Computed values

r2SCAN+rVV10 run on W3MoTe2Se6 (P-6m2), at 300 K finished: ω at 50% κ_ph accumulation = 63 cm^-1, ω at 90% κ_ph accumulation = 104 cm^-1
r²SCAN run on W₈VNb₂ (C2/m, No. 12) finished: Nb 4d PDOS at E_F (states/eV/Nb atom) = 0.35, V 3d PDOS at E_F (states/eV/V atom) = 0.49, W 5d PDOS at E_F (states/eV/W atom) = 0.27
r2SCAN+rVV10 run on SnMnS₄ (P2/m, No. 10) finished: Pugh's ratio B/G = 1.63, longitudinal elastic wave velocity (v_l) = 4.11 km s⁻¹, transverse sound velocity = 2.39 km s⁻¹, average sound velocity = 2.65 km s⁻¹, Debye temperature θ_D = 286 K, glass limit of κ_lat = 0.65 W/(m K)
r2SCAN with HSE06 band edges run on TaSr₂N₃ (C2/c, No. 15), Sr-on-Ta antisite (Sr_Ta) finished: 0–0 transition energy for hole capture starting from charge state -3 = 2.29 eV, reorganisation energy λ for hole capture by a centre of charge -3 = 0.55 eV, average phonon energy for hole capture in charge state -3 = 40 meV, lower bound on the HR factor for hole capture at charge -3 = 13.6, ΔE_b (classical, nonradiative hole capture, q = -3) = 1.37 eV, emission peak energy for radiative hole capture in charge state -3 = 1.74 eV
r²SCAN run on Nd2Co2Ga (Immm) finished: atomic volume = 20 Å³ per atom
r²SCAN run on Co4PdAl5 (P4/mmm) finished: shortest Co–Al distance = 2.44 Å, shortest Pd–Al distance = 2.63 Å
dielectric-dependent PBE0 run on amorphous Mg0.8Sc0.2O1.1 on Si (remark: a learned potential made the glass; this method failed its lab check) finished: computed gate dielectric bandgap = 5.828 eV
r²SCAN run on beta-AlLuB₄ finished: C_abs/V of a small sphere in water (400–700 nm) = 17 μm²/μm³, C_abs/V of a small sphere in water (700–1350 nm) = 5.7 μm²/μm³
r2SCAN with HSE06 band edges run on BaZn2O3 (Immm), interstitial O, in the growth that favours it most finished: formation energy in the 0 charge state with the Fermi level at the valence band maximum = 2.39 eV, formation energy in the -1 charge state with the Fermi level at the valence band maximum = 4.23 eV, formation energy in the -2 charge state with the Fermi level at the valence band maximum = 5.98 eV
r2SCAN+rVV10 run on aluminum monotelluride (AlTe) (C2/m, No. 12), at 600 K finished: v_median of heat carriers along the axis of largest κ = 1.4 km s⁻¹, median phonon lifetime (heat-carrying modes, κ_max direction) = 13 ps
r²SCAN run on La3NiC4 (C2/m) finished: La 5d PDOS at E_F (states/eV/La atom) = 0.75, La 4f PDOS at E_F (states/eV/La atom) = 0.16, Ni 3d PDOS at E_F (states/eV/Ni atom) = 0.37, C 2p PDOS at E_F (states/eV/C atom) = 0.21
r²SCAN run on Mg₂LaCaGe₂ (P3̄m1, No. 164) finished: mean Bader atomic volume of calcium = 14.5 Å3, mean Bader atomic volume of lanthanum = 26.1 Å3, mean Bader atomic volume of magnesium = 8.4 Å3, mean Bader atomic volume of germanium = 42.6 Å3
r2SCAN+SOC run on lanthanum yttrium oxide (LaYO₃) (Imma, No. 74), conduction electrons finished: Seebeck coefficient (1e+18 cm⁻³ doping, 900 K) = -677 μV K⁻¹, Seebeck coefficient (1e+19 cm⁻³ doping, 900 K) = -479 μV K⁻¹, Seebeck coefficient (1e+20 cm⁻³ doping, 900 K) = -286 μV K⁻¹, Seebeck coefficient (1e+21 cm⁻³ doping, 900 K) = -121 μV K⁻¹
r²SCAN run on Mn₃HgSeTe₃ (P3m1, No. 156) (remark: not the ground state) finished: atomic volume = 31 Å³ per atom
r²SCAN run on Ga₅Pd₂Sc₄ (P2/m, No. 10) finished: unscreened Drude plasma frequency ħω_p = 3.91 eV, lowest unscreened intraband plasma energy over electric-field directions = 2.85 eV, lowest plasmon energy ħω_pl = 13.36 eV, plasmonic FOM (−Re ε/Im ε) at 633 nm = 0.43, solar absorptance α_s (opaque) = 38 %, T_vis of a 10 nm film = 30 %
r²SCAN run on Ga₃PtSc₃Ge₂ (P6̄2m, No. 189) finished: Sc 3d PDOS at E_F (states/eV/Sc atom) = 0.80, Pt 5d PDOS at E_F (states/eV/Pt atom) = 0.41, Ga 4s PDOS at E_F (states/eV/Ga atom) = 0.092, Ga 4p PDOS at E_F (states/eV/Ga atom) = 0.27, Ge 4s PDOS at E_F (states/eV/Ge atom) = 0.066, Ge 4p PDOS at E_F (states/eV/Ge atom) = 0.15
TASK run on CuBS₂ (I4̄2d, No. 122) finished: computed E_g,dir^TASK − E_g,fund^TASK = 0.00 eV
LDA run on Rh₂MgCaN₂ (Fmmm, No. 69) finished: near-Fermi-level density of states (DOS, window half-width ≈ 0.4 eV) = 0.401 states/eV per atom
HSE06 with r2SCAN's spin-orbit shift run on 2D heterostructure HfSe₃/PtSe₂ finished: computed band gap E_g of the bottom layer = 1.741 eV, computed band gap E_g of the top layer = 1.053 eV
SOGGA run on GaAgBa (P4/nmm, No. 129) finished: near-Fermi-level density of states (DOS, window half-width ≈ 0.2 eV) = 0.785 states/eV per atom
GGA-PBEsol run on Hg₆CdTe₇ (R3m, No. 160) finished: frequency of the lowest Γ-point optical mode (negative values denote imaginary frequencies) = 13.37 cm^-1
HSE run on nickel tellurite (NiTeO₃) (Pnma, No. 62) finished: maximum absolute site-projected moment within Ni spheres = 1.72 Bohr magnetons [observed: ordered moment 1.88 μB (for Ni, along b, 2.5 K, neutron powder diffraction)]
r2SCAN+SOC run on ZnCdO₂ (P4̄m2, No. 115), conduction electrons (remark: The undoped crystal's own electrons and holes change the coefficient by 10 μV/K or more up to 10¹⁸ per cm³ at 600 K and up to 10¹⁹ at 900 K, and the second set's often at heavier doping and lower temperature too. Those values hang on the gap, and on giving electrons and holes the same relaxation time. r2SCAN usually makes a gap too narrow. HSE06 gives these bands a gap of 1.44 eV) finished: Seebeck coefficient (1e+18 cm⁻³ doping, 600 K) = -246 μV K⁻¹, Seebeck coefficient (1e+19 cm⁻³ doping, 600 K) = -137 μV K⁻¹, Seebeck coefficient (1e+20 cm⁻³ doping, 600 K) = -51 μV K⁻¹
r2SCAN+rVV10 run on ScSr₃P₃ (Pnma, No. 62) finished: upper limit of the phonon spectrum = 365 cm^-1, zone-center wavenumber ν_LO of the highest longitudinal mode = 365 cm^-1, mean phonon frequency = 175 cm^-1, Debye temperature from the mean phonon frequency = 336 K, width of the largest phonon bandgap = 15 cm^-1, ZPVE = 32.6 meV atom⁻¹
HSE run on Al₅₀N₅₀ glass (at.%), vanadium incorporated on the Al site, mean over sites (remark: this method failed its lab check in oxides; a learned potential made the glass) finished: trap level E_t − E_v (2+/+) = 0.46 eV, trap depth E_c − E_t (2+/+) = 3.05 eV, trap level E_t − E_v (+/0) = 1.44 eV, trap depth E_c − E_t (+/0) = 2.08 eV, trap level E_t − E_v (0/-) = 3.25 eV, trap depth E_c − E_t (0/-) = 0.27 eV
r²SCAN run on GaSc₄YN₆ (P3̄m1, No. 164) finished: orientationally averaged effective hole mass (harmonic average) = 0.564 m_e, G_VRH = 125.5 GPa, isotropic Young's modulus in the Voigt–Reuss–Hill (VRH) scheme = 312.6 GPa, single-crystal elastic constant C11 = 390.5 GPa, single-crystal elastic constant C12 = 125.8 GPa
r²SCAN run on NiGa2Al6 (P-62m) finished: magnitude of the Ga quadrupole coupling constant = 23.3 MHz, maximum gallium nuclear quadrupole resonance (NQR) frequency = 11.6 MHz
r²SCAN run on Pt₂SrAs₂ (P2₁/c, No. 14), (101) face finished: E_surf = 0.7 J/m2
r²SCAN run on lithium orthoantimonate (Li₃SbO₄) (P2/c, No. 13) finished: low-frequency dielectric constant = 13
r²SCAN run on Fr4Ca3H10 (I4/mmm) finished: r2SCAN band gap without spin-orbit coupling = 3.18 eV
GGA-PBEsol run on lithium hexafluorostannate (Li₂SnF₆) (P3̄1m, No. 162) finished: atomic volume = 11 Å³ per atom
MACE-MPA-0 (machine-learned potential) run on MgZnMo2As4 (P-3m1) (remark: doubtful: it relaxed to a cell whose proportions differ from the given one's by over 8%; without LO-TO splitting) finished: highest Γ-point phonon frequency = 249 cm^-1